{"compound": "Y6Pt2Te3S", "space_group": "C2/m", "method": "r2SCAN+rVV10", "elastic modulus c44 [GPa]": 38.9, "elastic modulus c55 [GPa]": 38.8, "elastic modulus c66 [GPa]": 34.9, "elastic modulus c15 [GPa]": -14.9, "elastic modulus c25 [GPa]": 14.2, "elastic modulus c35 [GPa]": -0.9}
{"compound": "triclinic Al2CoNi9", "space_group": "#2", "method": "r²SCAN", "Ni–Al nearest-neighbor distance [Å]": 2.43, "Ni–Ni nearest-neighbor distance [Å]": 2.43, "Co–Ni nearest-neighbor distance [Å]": 2.45}
{"compound": "orthorhombic Sc5Ti", "space_group": "#65", "method": "r²SCAN", "reflectance at 450 nm [%]": 45, "reflectance at 550 nm [%]": 46, "reflectance at 633 nm [%]": 44, "reflectance at 650 nm [%]": 44}
{"compound": "AgLaTe2", "space_group": "R-3m", "method": "SCAN+rVV10", "electron band mass [m0]": 0.59}
{"compound": "MgSnF6", "space_group": "R-3", "system": "holes", "method": "r2SCAN+SOC", "remark": "The holes are so heavy that they may hop rather than move in bands, which the calculation assumes", "thermopower S with 1e+18 carriers/cm³ at 900 K [μV K⁻¹]": 938, "thermopower S with 1e+19 carriers/cm³ at 900 K [μV K⁻¹]": 739, "thermopower S with 1e+20 carriers/cm³ at 900 K [μV K⁻¹]": 541, "thermopower S with 1e+21 carriers/cm³ at 900 K [μV K⁻¹]": 342}
{"compound": "tetragonal AlTi2W", "space_group": "#123", "method": "r²SCAN", "ρλ figure of merit along the worst transport axis [×10⁻¹⁶ Ω m²]": 17.8}
{"compound": "cubic B3Ca4LiN6", "space_group": "#229", "system": "hole-type charge carriers", "method": "HSE06+SOC", "thermopower S with 1e+18 carriers/cm³ at 900 K [μV K⁻¹]": 707, "thermopower S with 1e+19 carriers/cm³ at 900 K [μV K⁻¹]": 509, "thermopower S with 1e+20 carriers/cm³ at 900 K [μV K⁻¹]": 313, "thermopower S with 1e+21 carriers/cm³ at 900 K [μV K⁻¹]": 137}
{"compound": "orthorhombic Cu2MgSnTe4", "space_group": "#31", "method": "r2SCAN+rVV10", "average QTAIM charge of Cu [e]": 0.22, "average QTAIM charge of Mg [e]": 1.59, "average QTAIM charge of Sn [e]": 0.77, "average QTAIM charge of Te [e]": -0.70}
{"compound": "LiO4Ti2 spinel", "method": "LDA", "lattice parameter a [Å]": 8.261, "experimental value": "a = 8.405 Å (spinel, 300 K)"}
{"compound": "C5H12ClN", "space_group": "P21/c", "method": "HSE06", "computed minimum direct band gap [eV]": 4.82, "computed band gap including spin-orbit coupling [eV]": 4.81}
{"compound": "hexagonal La10Si8O3(10-10)/rhombohedral BaTiF6(01-12)", "method": "r2SCAN+rVV10 with HSE06 band edges", "remark": "this method failed a lab check: a barrier's change between two metals on one substrate", "Schottky barrier to the conduction band [eV]": 0.42, "Schottky barrier to the valence band [eV]": 6.22}
{"compound": "Pt2Ag2B", "space_group": "P4/mbm", "method": "r²SCAN", "average QTAIM charge of Pt [e]": -0.43, "average QTAIM charge of Ag [e]": 0.22, "average QTAIM charge of B [e]": 0.42}
{"compound": "triclinic Ba2PdSr8", "space_group": "#2", "method": "r²SCAN", "elastic modulus c45 [GPa]": 3.8, "elastic modulus c46 [GPa]": -0.1, "elastic modulus c56 [GPa]": 0.0}
{"compound": "Li3PTeSe3", "space_group": "Cm", "system": "-0.75% biaxial strain in the (100) plane", "method": "BLYP", "E_strained − E_unstrained [meV/atom]": 0.551, "average in-plane stress (tensile positive) [GPa]": -0.374}
{"compound": "monoclinic CCl2Eu2N2", "space_group": "#12", "method": "r²SCAN", "zz component of the Eu electric-field-gradient tensor in its principal axis system [×10²¹ V/m²]": 4.84, "europium electric field gradient (EFG) asymmetry parameter": 0.41, "absolute value of eQV_zz/h at the europium nucleus [MHz]": 106, "highest pure quadrupole resonance frequency of europium [MHz]": 30.8, "zz component of the C electric-field-gradient tensor in its principal axis system [×10²¹ V/m²]": -4.12, "carbon electric field gradient (EFG) asymmetry parameter": 0.04}
{"compound": "LaYCu2O2Se2", "space_group": "P4mm", "system": "holes", "method": "r2SCAN+SOC", "thermopower S with 1e+18 carriers/cm³ at 600 K [μV K⁻¹]": 658, "thermopower S with 1e+19 carriers/cm³ at 600 K [μV K⁻¹]": 460, "thermopower S with 1e+20 carriers/cm³ at 600 K [μV K⁻¹]": 272, "thermopower S with 1e+21 carriers/cm³ at 600 K [μV K⁻¹]": 114}
{"compound": "tetragonal Co5Ga4V", "space_group": "#123", "method": "r²SCAN", "free-carrier plasma frequency [eV]": 2.57, "root-mean-square Fermi velocity [×10⁵ m/s]": 2.48, "bulk resistivity × electron mean free path [×10⁻¹⁶ Ω m²]": 21.1, "lowest plasma frequency ω_p [eV]": 1.98, "Drude plasma energy (maximum over directions) [eV]": 2.82, "ρ_0λ along the best axis [×10⁻¹⁶ Ω m²]": 17.7}
{"compound": "tetragonal MgNi3Sc2", "space_group": "#123", "method": "r²SCAN", "zz component of the Sc electric-field-gradient tensor in its principal axis system [×10²¹ V/m²]": 0.16, "scandium electric field gradient (EFG) asymmetry parameter": 0.00, "absolute value of eQV_zz/h at the scandium nucleus [MHz]": 0.845, "highest pure quadrupole resonance frequency of scandium [MHz]": 0.181, "zz component of the Mg electric-field-gradient tensor in its principal axis system [×10²¹ V/m²]": -0.05, "magnesium electric field gradient (EFG) asymmetry parameter": 0.00}
{"compound": "orthorhombic BaOSnTe", "space_group": "#62", "method": "r2SCAN+rVV10", "incompressibility [GPa]": 36}
{"compound": "Pb2AuI7", "space_group": "P-1", "method": "r2SCAN+rVV10", "elastic modulus c45 [GPa]": 1.7, "elastic modulus c46 [GPa]": -2.2, "elastic modulus c56 [GPa]": -1.8}
{"compound": "orthorhombic AlRu2Sc", "space_group": "#44", "method": "r²SCAN", "CIELAB lightness": 78, "a* value": -1, "CIELAB b*": 1, "C* (CIELAB color)": 1}
{"compound": "monoclinic Na5NpO6", "space_group": "#12", "system": "under biaxial strain of +1.5% in the (100) plane", "method": "PBEsol", "atomic volume [A^3/atom]": 13, "experimental value": "unstrained Na5NpO6 (C2/m): volume 13.07 Å³/atom (298 K, diffraction)"}
{"compound": "orthorhombic AgF4NaZn", "space_group": "#74", "method": "r²SCAN", "atomic volume [A^3/atom]": 14}
{"compound": "CO2", "space_group": "Pa-3", "system": "interstitial As", "method": "the study of a defect (r2SCAN+rVV10, against HSE06's band edges)", "ΔH_f of the defect at E_F = E_VBM + E_g/2 in its most favorable growth limit [eV]": 3.85, "midgap interstitial formation energy E_form relative to the elemental phase [eV]": 3.72}
{"compound": "monoclinic Ge2La4Sn5", "space_group": "#10", "method": "r²SCAN", "real dielectric function ε_1(633 nm)": -2.5, "absorptive part ε_2 of the complex permittivity for 633 nm light": 18}
{"compound": "monoclinic Cs2NaO4V", "space_group": "#11", "system": "(010) surface plane, 9.2 Å slab", "method": "vdW-DF-cx", "VBM depth below vacuum [eV]": 4.8}
{"compound": "monoclinic Ag2Au5", "space_group": "#15", "system": "(001) surface plane, 3.7 Å slab", "method": "HSE06", "remark": "doubtful: it includes the strain energy of another functional's geometry", "surface energy γ [J m-2]": 1.0}
{"compound": "InSb0.622P0.378", "space_group": "#216", "system": "random mixed crystal", "method": "HSE06", "computed band gap [eV]": 0.5}
{"compound": "orthorhombic Cu2IrNi3", "space_group": "#70", "method": "r²SCAN", "Ir atomic magnetic moment μ(Ir) [μ_B]": 0.70, "Cu atomic magnetic moment μ(Cu) [μ_B]": 0.05}
{"compound": "Hf2Rh6B", "space_group": "Fm-3m", "method": "r²SCAN", "unscreened intraband plasma energy [eV]": 4.72, "lowest plasmon energy [eV]": 12.24, "solar absorptance of an opaque sample [%]": 46, "luminous transmittance T_lum for a 10 nm thin film [%]": 22, "avg. Im ε_inter for λ from 800 to 2500 nm": 27}
{"compound": "hexagonal SSn3Zr5", "space_group": "#193", "method": "r²SCAN", "Zr 4d projected DOS at the Fermi level (states/eV per Zr atom)": 0.64, "Sn 5s projected DOS at the Fermi level (states/eV per Sn atom)": 0.003, "Sn 5p projected DOS at the Fermi level (states/eV per Sn atom)": 0.066, "S 3p projected DOS at the Fermi level (states/eV per S atom)": 0.057}
{"compound": "monoclinic Ho3S6Tb", "space_group": "#11", "system": "S interstitial (S_i), in the growth limit that most favours this defect", "method": "r2SCAN with HSE06 band edges", "remark": "further charges may be stable", "E_form (E_F at midgap) [eV]": 1.28}